Calculated properties

With r2SCAN+SOC, we obtain for F₁₀Hg₄Sr (I4/m, tetragonal) a valence spin splitting of 0.00 meV, a valence spin splitting coefficient α of 0.00 eV Å, a conduction spin splitting of 0.00 meV and a conduction spin splitting coefficient α of 0.00 eV Å.
Calculations on CoCu₈ (P-3m1, trigonal) (double counting: fixed, bands: pbesol, kelvin: 600) with PBEsol+DMFT at 600 K with a fixed double counting, paramagnetic yield a paramagnet's gap by DMFT of 0.0 eV, a mass enhancement by DMFT of 2.09, an electronic heat capacity coefficient γ by DMFT, per formula unit of 32.0 mJ/(mol K²), a paramagnet's largest lasting local moment along one axis by DMFT of 0.93 μB and a largest instantaneous local moment along one axis by DMFT of 1.63 μB.
With r2SCAN+SOC, we obtain for Co₂FeV (P4/mmm, tetragonal) a spin magnetisation of 0.74 T.
Calculations on La3Cu3Sb4 (I-43d) (at 300 K) with r²SCAN yield a cubic forces at classical thermal displacements percent of harmonic of 16 and a tunnelling percent of conductivity of 11.
Calculations on Ba₂O₆SrTa (C2/m, monoclinic) with GGA-PBEsol yield a volume of 16 Å³/atom.
With HSE, we obtain for BiMgGaS4 (Imma) a computed band gap of 0.6 eV.
With r2SCAN+rVV10, we obtain for Br₁₀CoEr₆ (P-1, triclinic) (at a temperature of 600 K) a cubic forces at classical thermal displacements percent of harmonic of 28, a four phonon percent of heat carrying phonons scattering of 16 and a tunnelling percent of conductivity of 24.
Calculations on RbNa2H3 (Immm) (-0.75% uniaxial strain along [001]) with LDA yield an energy relative to the unstrained cell of 0.203 meV/atom and a uniaxial stress, positive in tension of -0.281 GPa.
With r2SCAN+rVV10, we obtain for C₁₂H₈Br₂CuN₄Se₂ (P-1, triclinic) a magnetic moment of 0.0 μB/atom.
With r2SCAN+U, we obtain for the iron orthotantalate(010) surface (P2/c, monoclinic) (terminated by 2 O over Fe, from the bulk band edges) a surface ionization energy of 7.3 eV.
Calculations on Fm-3m Pt(111) on Fm-3m Pd(111), fit 2 with r2SCAN+rVV10 yield a work of separation of 3.67 J/m², a shortest distance across of 2.55 Å and a contact potential of 0.552 eV.
Calculations on MgS₄Zn₃ (P-4m2, tetragonal) (in the MgCd₃S₄ lattice) with GGA-PBEsol yield a computed smallest direct gap of 1.523 eV. In the lab, Zn0.75Mg0.25S (alloy, P63mc) shows a band gap of 3.95 eV (film, 300 K, optical transmission).
With r2SCAN+rVV10, we obtain for Cu₃NbPo₄ (P-43m, cubic) (remark: with spin-orbit coupling) an energy above competing phases of 85 meV/atom.
With r²SCAN, we obtain for Ir₃Ni₃Ti₂ (Pmmm, orthorhombic) an elastic constant (C44) of 180 GPa, an elastic constant (C55) of 173 GPa and an elastic constant (C66) of 170 GPa.
Calculations on Hf2NiZn (P4/mmm) with r²SCAN yield a unscreened plasma energy of free electrons of 3.33 eV, a least unscreened plasma energy over polarisations of 2.39 eV, a lowest plasmon of 15.23 eV, a sunlight absorbed by an opaque piece of 45 %, a daylight through a 10 nm film of 27 % and a width of hyperbolic range of 0.00 eV.
Calculations on EuGe₂InO₇ (C2, monoclinic) with r²SCAN yield an electron mass (at 22° from [101]) of 11 m_e, an electron mass (along b) of 17 m_e and an electron mass (at 2° from [10−1]) of 33 m_e.
With PET-OMAD-S (machine-learned potential), we obtain for Sc3Zr (P4/mmm) a volume of 23 Å³/atom.
With r²SCAN, we obtain for In₆IrSr₂ (P-3m1, trigonal) an absorption of a small sphere in water (400 to 700 nm) of 18 μm²/μm³ and an absorption of a small sphere in water (700 to 1350 nm) of 3.9 μm²/μm³.
Calculations on CsSbZn (R3m, rhombohedral) with TASK yield a hole mass (harmonic mean over directions) of 0.144 m_e.
With r²SCAN, we obtain for Zr3In on Ge(110) an interface energy of -0.54 J/m².
With r²SCAN, we obtain for Au₂Ga₆Pd (Immm, orthorhombic) a plasma frequency of 7.40 eV, a rms Fermi velocity of 10.1 ×10⁵ m/s, a resistivity times mean free path of 10.4 ×10⁻¹⁶ Ω m², a lowest plasma frequency of 7.27 eV, a highest plasma frequency of 7.59 eV and a resistivity times mean free path along best axis of 9.86 ×10⁻¹⁶ Ω m².
Calculations on free carriers (electrons) in Br₄ORb₆ (R-3c, rhombohedral) with r2SCAN+SOC yield a Seebeck coefficient at 300 K (doping 1e+18 per cm³) of -372 μV/K, a Seebeck coefficient at 300 K (doping 1e+19 per cm³) of -185 μV/K and a Seebeck coefficient at 300 K (doping 1e+20 per cm³) of -55 μV/K.
Calculations on N₅Sc₆ (C2/m, monoclinic) with r²SCAN yield an elastic constant (C46) of -7.8 GPa.
With r²SCAN, we obtain for As₂H₂KO₈Sc (C2/c, monoclinic) (at a temperature of 300 K) a cubic forces at classical thermal displacements percent of harmonic of 17.